First-principles data

| Compound | Space group | Case | Method | Remark | Result | observed |
|---|---|---|---|---|---|---|
| In5AlAs3Bi3 | P3m1 | on the lattice of In5AlAs3Sb3 | LDA | - | calculated band gap 0.0 eV | - |
| LuF3 | P63/mmc | on the lattice of NpF3 | HSE06+BSE | doubtful | binding energy of the lowest direct exciton 2.581 eV; energy of the lowest bright exciton 6.279 eV; refractive index at 589 nm with excitons 1.704 | unstrained LuF3 (Pnma): refractive index 1.525 (at 589 nm) |
| MgS | R3m | 300 K | r2SCAN | - | median free path (heat carriers) 61 nm; median speed (heat carriers) 3.3 km/s; median lifetime (heat carriers) 16 ps | - |
| FeNi<sub>3</sub> | C2/m | - | r2SCAN | - | plasma frequency 6.58 eV; rms Fermi velocity 4.31 ×10⁵ m/s; resistivity times mean free path 6.71 ×10⁻¹⁶ Ω m²; lowest plasma frequency 6.02 eV; highest plasma frequency 7.32 eV; resistivity times mean free path along best axis 4.69 ×10⁻¹⁶ Ω m² | - |
| Ru<sub>2</sub>O<sub>2</sub>F<sub>3</sub> | C2/c | - | r2SCAN | - | bulk modulus 124 GPa | - |
| ordered Cd<sub>0.5</sub>Zn<sub>0.5</sub>Se | P-4m2 | lithium-on-cadmium substitution | r2SCAN+rVV10 with HSE06 band edges | - | transition level above valence band (0/-1) 0.08 eV; transition level below conduction band (0/-1) 1.76 eV | - |
| KCaTiBr<sub>6</sub> | C2/c | - | r2SCAN+U+rVV10 shifted to the HSE06 gap | - | calculated onset above band gap 0.13 eV; onset of direct absorption at 10 per μm 3.96 eV; direct absorption at 589 nm 0.00 per μm; efficiency of an ideal solar cell 0.5 μm thick by direct absorption 2.4 % | - |
| ordered In<sub>0.2</sub>Al<sub>0.8</sub>Sb | Imm2 | 300 K | r2SCAN+rVV10 | - | median free path (heat carriers) 520 nm; median speed (heat carriers) 2.3 km/s; median lifetime (heat carriers) 230 ps | - |
| ZrCuSi<sub>2</sub> | P4/nmm | - | r2SCAN | - | reflectance (450 nm) 50 %; reflectance (550 nm) 52 %; reflectance (633 nm) 54 %; reflectance (650 nm) 55 % | - |
| LiBe<sub>2</sub>AlTe<sub>4</sub> | I-42m | - | r2SCAN+rVV10 | - | hole mass (in the ab plane) 0.52 m_e; hole mass (along c) 0.66 m_e | - |
| amorphous Hf55Ti45 oxide | - | - | r2SCAN+rVV10 | a learned potential made the glass; this method failed its lab check; its conductivities tend to be low | Allen-Feldman thermal conductivity (600 K) 1.08 W/(m K) | - |
| Hg<sub>2</sub>BeTe<sub>3</sub> | Cmc2<sub>1</sub> | - | r2SCAN and r2SCAN+rVV10 | signs depend on the cell's orientation | electrons' part of the Pockels coefficient (r33) -6.53 pm/V; electrons' part of the Pockels coefficient (r13) 2.59 pm/V; electrons' part of the Pockels coefficient (r23) 2.93 pm/V; electrons' part of the Pockels coefficient (r51) 2.72 pm/V; electrons' part of the Pockels coefficient (r42) 3.09 pm/V | - |
| CaZn3V4O12 | P-1 | - | r2SCAN+U | - | mean Bader basin volume (Ca) 10.9 Å³; mean Bader basin volume (Zn) 9.2 Å³; mean Bader basin volume (V) 6.7 Å³; mean Bader basin volume (O) 11.1 Å³ | - |
| V<sub>3</sub>Mn<sub>4</sub>C<sub>5</sub> | P-3m1 | (0001) slab | r2SCAN | - | surface energy 1.6 J/m² | - |
| Zr<sub>2</sub>Pt<sub>3</sub>SSe<sub>9</sub> | Cm | - | HSE06+D3 | - | volume 23 Å³ per atom | - |
| TaPd<sub>2</sub> | Immm | -2.25% (100) biaxial strain | SevenNet-l3i5 (machine-learned potential) | - | lowest optical phonon at the zone centre (negative if imaginary) 99.48 cm⁻¹ | - |
| In_Si at the Ti<sub>5</sub>Si<sub>3</sub>(10-11)/Si(001) interface | - | sheet concentration of 1.69×10¹⁴ atoms/cm² | HSE06 | another sort of site lies lower; the contact is strongly strained; an idealized interface; the same calculation in r2SCAN failed its lab check | segregation energy (from the interior of Si) -1.54 eV; segregation energy (from the interior of Ti5Si3) -2.56 eV; partition energy (inside Ti5Si3 less inside Si) 1.02 eV | - |
| orthorhombic PtSi(101)/perovskite KMgH<sub>3</sub>(110) interface | - | - | r2SCAN+rVV10 | this method failed a lab check: work of separation | work of separation 1.74 J/m² | - |
| BaSrAl4O8 | Imm2 | at 300 K | r2SCAN | - | median free path (heat carriers) 17 nm; median speed (heat carriers) 2.7 km/s; median lifetime (heat carriers) 7.2 ps | - |
| cubic LiCl(100)/ferroelectric orthorhombic HfO<sub>2</sub>(100) interface | - | - | r2SCAN+rVV10 | - | work of separation 1.11 J/m²; shortest distance across 1.87 Å; interface dipole -0.961 eV | - |
| Mg<sub>2</sub>NiSn<sub>2</sub> | C2/m | - | r2SCAN | - | mean Bader charge (Mg) 1.53 e; mean Bader charge (Ni) -1.36 e; mean Bader charge (Sn) -0.85 e | - |
| tetradymite-type Bi<sub>2</sub>Te<sub>2</sub>Se | - | +4.5% uniaxial deformation along [11-20], cell otherwise fixed | PBE0 | - | calculated band gap 1.1 eV | Bi2Te2Se (R-3m): band gap 0.3 eV (n-type) |
| Sc<sub>2</sub>CuAl | P4/mmm | - | r2SCAN | - | colour CIELAB (L*) 78; colour CIELAB (a*) 1; colour CIELAB (b*) 3; colour CIELAB (C*) 3 | - |
| CaRh<sub>6</sub>In<sub>5</sub> | Cmmm | - | r2SCAN | - | absorption of a small sphere in water (400 to 700 nm) 18 μm²/μm³; absorption of a small sphere in water (700 to 1350 nm) 6.0 μm²/μm³ | - |
| rhombohedral perovskite LaGaO<sub>3</sub> | - | - | HSE06 | - | calculated least direct gap 5.63 eV; density 7.26 g/cm³; energy above competing phases 17 meV/atom | LaGaO3 (Pnma): band gap 4.4 eV; LaGaO3 (perovskite, Pnma): density 7.208 g/cm³ (from unit-cell volume) |
| CsNp<sub>2</sub>Se<sub>6</sub> | C2/m | - | r2SCAN+rVV10 | - | electrons per atom (filled shells, Cs 5p) 6.0; band centre from the Fermi level (filled shells, Cs 5p) -9.19 eV; electrons per atom (filled shells, Np 6d) 2.2; electrons per atom (filled shells, Np 5f) 4.1; band centre from the Fermi level (filled shells, Np 5f) -0.86 eV; electrons per atom (filled shells, Se 4p) 4.4 | - |
| Na<sub>2</sub>ScF<sub>5</sub> | Immm | at 6 gigapascals | r2SCAN+SOC | - | volume 13 Å³ per atom | - |
| Mn<sub>2</sub>Co<sub>4</sub>In<sub>3</sub>Ga<sub>3</sub> | I4/mmm | - | HSE06 | doubtful | formation energy 0.0 eV per atom | - |
| Cs<sub>2</sub>Pb(SeO<sub>3</sub>)<sub>2</sub> | R-3m | - | r2SCAN | - | nearest neighbours (Se–O) 1.70 Å; nearest neighbours (Pb–O) 2.57 Å; nearest neighbours (Cs–O) 3.24 Å | - |
| CaNi<sub>2</sub>Si | P6<sub>3</sub>/mmc | - | r2SCAN | - | elastic constant (C11) 217 GPa; elastic constant (C12) 83.4 GPa; elastic constant (C13) 30.6 GPa; elastic constant (C33) 125 GPa; elastic constant (C44) 22.1 GPa | - |
| Ca<sub>2</sub>Al<sub>3</sub>Sn | R-3m | - | r2SCAN | - | states at the Fermi level per eV per atom of its element (Ca 3d) 0.35; states at the Fermi level per eV per atom of its element (Al 3p) 0.30; states at the Fermi level per eV per atom of its element (Sn 5s) 0.026; states at the Fermi level per eV per atom of its element (Sn 5p) 0.28 | - |
| CaHfNi<sub>2</sub> | P4/mmm | - | r2SCAN | - | states at the Fermi level 0.59 per eV per atom | - |